| crystal | symmetry | system | theory | remark | result | measured |
|---|---|---|---|---|---|---|
| trifluorosulfonium tetrafluoroborate | Cmc2₁, No. 36 | - | HSE06+D3 | - | calculated least direct gap 7.83 eV; density 2.05 g/cm³; energy above competing phases 8 meV/atom | - |
| C2H6Cl4STe | P21/c | - | DFT-HSE06 | - | calculated least direct gap 3.29 eV; calculated band gap with spin-orbit coupling 3.03 eV; calculated least direct gap with spin-orbit coupling 3.10 eV | - |
| BeSnSb2 | I-42d | - | DFT-HSE06 | - | calculated least direct gap 0.79 eV; calculated band gap with spin-orbit coupling 0.33 eV; calculated least direct gap with spin-orbit coupling 0.55 eV | - |
| K₃BiPu₂O₉ | Cm, No. 8 | - | DFT-HSE06 | - | calculated least direct gap 2.19 eV | - |
| KLiAgSbS₄ | P4̄2₁m, No. 113 | - | DFT-HSE06 | - | calculated least direct gap 2.33 eV; calculated band gap with spin-orbit coupling 2.33 eV | - |
| Mn(dca)2 | P4₂/mnm, No. 136 | - | DFT-HSE06 | - | calculated least direct gap 5.06 eV | - |
| C₁₃H₉ClN₄OS | P1̄, No. 2 | - | r²SCAN+rVV10 | - | calculated least direct gap 2.79 eV | - |
| RbCuPu₂Se₄ | Cmcm, No. 63 | - | DFT-HSE06 | - | calculated least direct gap 1.39 eV | - |
| K4NiF6 | R-3c | - | r²SCAN+U | - | calculated least direct gap 5.45 eV | - |
| Cs10MoAs14O3SI2 | P1 | - | DFT-HSE06 | - | calculated least direct gap 1.34 eV; calculated band gap with spin-orbit coupling 1.27 eV | - |
| AlPO4 | P6422 | - | DFT-r2SCAN | - | calculated least direct gap 6.24 eV | - |
| Lu2RuO5 | C2/c | - | DFT-r2SCAN | - | calculated least direct gap 1.00 eV | - |
| Cs₂Sb | Pnma, No. 62 | lattice parameters and atomic positions from r2SCAN+rVV10 | HSE06 with spin-orbit coupling | - | calculated least direct gap 0.86 eV | - |
| C₂₀H₁₃ClO₂S | P1̄, No. 2 | - | DFT-HSE06 | - | calculated least direct gap 3.42 eV; calculated band gap with spin-orbit coupling 3.36 eV | - |
| ZnIn₂SeS₃ | P2/m, No. 10 | - | DFT-HSE06 | - | calculated least direct gap 2.17 eV; calculated band gap with spin-orbit coupling 2.11 eV | - |
| HgZnO₂ | R3̄m, No. 166 | - | DFT-HSE06 | - | calculated least direct gap 2.32 eV | - |
| α-bismuth orthotantalate | - | - | DFT-HSE06 | - | calculated least direct gap 4.57 eV; calculated band gap with spin-orbit coupling 4.26 eV; density 9.04 g/cm³; energy above competing phases -34 meV/atom | BiTaO4 (P-1): band gap 2.77 eV (powder, UV-visible diffuse reflectance); BiTaO4 (phase not stated): band gap 2.7 eV, density 9.149 g/cm³ (from XRD lattice parameters) |
| NaCuHfS₃ | P2₁/m, No. 11 | - | DFT-HSE06 | - | calculated least direct gap 1.33 eV; calculated band gap with spin-orbit coupling 1.30 eV; calculated least direct gap with spin-orbit coupling 1.33 eV | NaCuHfS3 (Pnma): band gap 1.5 eV (powder, diffuse reflectance) |
| K3Nd2ErO6 | C2/m | - | DFT-HSE06 | 4f levels left out | calculated least direct gap 5.33 eV | - |
| LiBeBO₃ | P1̄, No. 2 | - | PBE0 | - | calculated least direct gap 9.01 eV; density 2.44 g/cm³; energy above competing phases 10 meV/atom | - |
| GeTa₂O₆ | Cc, No. 9 | - | GW (G₀W₀@r²SCAN) | - | calculated least direct gap 4.06 eV; quasiparticle weight at valence top 0.78; quasiparticle weight at conduction bottom 0.80; calculated band gap with spin-orbit coupling 3.98 eV; calculated least direct gap with spin-orbit coupling 3.98 eV | - |
| Ag2GeF8 | C2/m | - | DFT-HSE06 | - | calculated least direct gap 2.69 eV | - |
| TlFe2PdBr8 | Cm | - | DFT-HSE06 | - | calculated least direct gap 1.56 eV | - |
| K5AgCl6 | C2/m | - | DFT-HSE06 | - | calculated least direct gap 5.01 eV; calculated band gap with spin-orbit coupling 4.92 eV | - |